Simulation summary

formula	space group	case	functional	remark	result
Sr2CuTeO6	I4/m	-	r2SCAN+DMFT at 600 K	-	magnetic-ion PDOS normalized to the total DOS at the poorer DMFT gap edge (0 when the gap is absent or determined by a wide band) 69 %
CrRh₄Pt₄	I4/mmm	-	r²SCAN	-	mean net atomic charge of Cr from Bader analysis 1.14 e; mean net atomic charge of Rh from Bader analysis 0.03 e; mean net atomic charge of Pt from Bader analysis -0.31 e
Y₂Fe₃Al(112̄3) surface	R3̄m	-	r²SCAN	-	work function 3.4 eV
Sr₂PbZrO₆	P2₁/c	for T = 300 K	r²SCAN	-	lattice thermal conductivity along the a axis 3.9 W/m·K; b-axis lattice thermal conductivity 3.7 W/m·K; lattice thermal conductivity along the c axis 4.0 W/m·K
Eu₂Ir₃Pt	R3̄m	-	GGA-PBEsol	-	magnetic moment per atom 2.2 μB per atom
NaCrF₄	P2₁/c	-	r2SCAN+U shifted to the HSE06 gap	-	n(0) 1.48; ε∞ 2.19; n(589 nm) 1.49; optical birefringence (λ → ∞) 0.030; birefringence value (Δn) at λ = 589 nm 0.031; constringence 62
Mg₁₄SnBi	Amm2	-	r²SCAN	-	mean net atomic charge of Mg from Bader analysis 0.29 e; mean net atomic charge of Sn from Bader analysis -2.11 e; mean net atomic charge of Bi from Bader analysis -1.99 e
BaY₂AlO₄N	I4/mcm	-	PBEsol ΔSCF, scaled to measurement	-	est. first 4f-to-5d transition energy of Ce(III) in absorption 2.10 eV
C₃H₃NO₂S₂	P2₁/c	-	r2SCAN+rVV10	-	energy separation ΔE to the next valence band 0.00 eV
Cs₂AuH₅	I4mm	-	r²SCAN	-	mean atomic volume 23 Å³/atom
La₄SiO₈	Pnma	-	r²SCAN	without LO-TO splitting	ω_max(Γ) 903 cm-1
alpha-CF₄	C2/c	at a pressure of 1 GPa	rVV10	doubtful: two programs disagree under rVV10	direction-averaged hole mass mh (harmonic mean) 6.709 m0
Sr₂Ag₃AuGa₄	P4̄m2	-	r²SCAN	-	interband part of Im ε(ω) at a photon energy of 0.5 eV 110; interband part of Im ε(ω) at a photon energy of 0.75 eV 42; interband part of Im ε(ω) at a photon energy of 1 eV 34; interband part of Im ε(ω) at a photon energy of 1.25 eV 27; interband part of Im ε(ω) at a photon energy of 1.5 eV 22; interband part of Im ε(ω) at a photon energy of 2 eV 11
Ca₂AuP	Fm3̄m	temperature: 300	Boltzmann equation in PET-MAD, on a structure that the potential relaxed and DFT didn't	-	mean lattice thermal conductivity κL at 300 K (BTE, machine learning potential) 1.12 W/m·K; lattice thermal conductivity along the most conductive direction at 300 K from the Boltzmann transport equation with a machine-learned potential 1.12 W/m·K; Boltzmann-transport lattice thermal conductivity κl along the poorest-conducting direction at 300 K from a machine-learned force field 1.12 W/m·K; lattice thermal conductivity anisotropy ratio κ_max/κ_min at 300 K (BTE, machine-learned potential) 1.00; mean lattice contribution to the thermal conductivity at 300 K with all elements monoisotopic (Boltzmann equation, machine-learnt potential) 1.13 W/m·K; mean relative phonon linewidth at 300 K (BTE, machine-learning potential) 7.33 %
glassy Hf₀.₆₆Al₀.₂La₀.₁₄O₁.₈₃	-	-	r²SCAN	a learned potential made the glass	static dielectric constant 19.574
Zr₄InAsN₂	P6̄m2	-	r²SCAN	-	rigidity modulus 92.9 GPa; Young modulus 232 GPa; Poisson ratio 0.25; calculated density 7.23 g/cm³; bulk modulus (K) 153 GPa; universal anisotropy index (5G_V/GR + KV/KR − 6) 0.08
NaCl-type ScSe	-	at: L	a learned potential, harmonic, on a structure that the potential relaxed and DFT didn't	-	minimum optical mode frequency at Γ from a machine-learning force field (MLFF, imaginary modes negative) 256 cm-1; ML-potential frequency of the top Gamma-point phonon excluding the LO shift 256 cm-1; lowest phonon frequency at cell-doubling wavevectors from a machine-learning potential (negative if imaginary) 58 cm-1; largest imaginary phonon frequency from a machine-learning potential (given as negative, 0 if none) 0 cm-1; maximum phonon frequency (machine-learning potential) 257 cm-1; MLIP-predicted mean phonon wavenumber 165 cm-1
CsSnF3	R3c	-	r²SCAN	-	calculated density 4.398 g/cm³; nearest-neighbor distance averaged over all atoms 2.255 Å; cell length a 7.168 Å; lattice constant c 15.71 Å; average nearest-neighbor distance at the 6-coordinate Sn site 2.537 Å
Y(HSeO₃)(SeO₃)·2H₂O	P2₁2₁2₁	-	r2SCAN+rVV10	-	K0 39 GPa
La4SnPbGe4	P4/m	-	optPBE-vdW	-	ΔEf -0.8 eV per atom
high-temperature La₂WO₆	-	La-on-W antisite defect (LaW), 2a site at (0, 0.25, 0.52)	r2SCAN with HSE06 band edges	-	(0/1−) CTL above the VBM 1.36 eV; (0/1−) CTL below the CBM 2.98 eV; (1−/3−) CTL above the VBM 1.85 eV; (1−/3−) CTL below the CBM 2.49 eV
Ba₂MgBi₂	Cmc2₁	missing Ba atom (VBa), 4a site at (0, 0.03, 0)	r2SCAN+rVV10 with HSE06 band edges	further charges may be stable	zero-phonon line (ZPL) for electron capture at q = +2 0.54 eV; lattice relaxation energy for electron capture by the +2 charge state 0.34 eV; mean phonon energy ħω for electron capture at q = +2 8 meV; lower-bound Huang-Rhys factor for capture of an electron by the defect with charge +2 43.8; classical electron capture barrier for charge state +2 0.03 eV
LaNi₂Bi₂	P4/nmm	-	r²SCAN	-	mean atomic volume 22 Å³/atom
t-ZrO₂	-	substitutional Pd impurity at the Zr site (PdZr)	r2SCAN with HSE06 band edges	-	(0/2−) CTL above the VBM 2.76 eV; (0/2−) CTL below the CBM 2.95 eV; (2−/3−) CTL above the VBM 3.90 eV; (2−/3−) CTL below the CBM 1.80 eV; (3−/4−) CTL above the VBM 4.26 eV; (3−/4−) CTL below the CBM 1.45 eV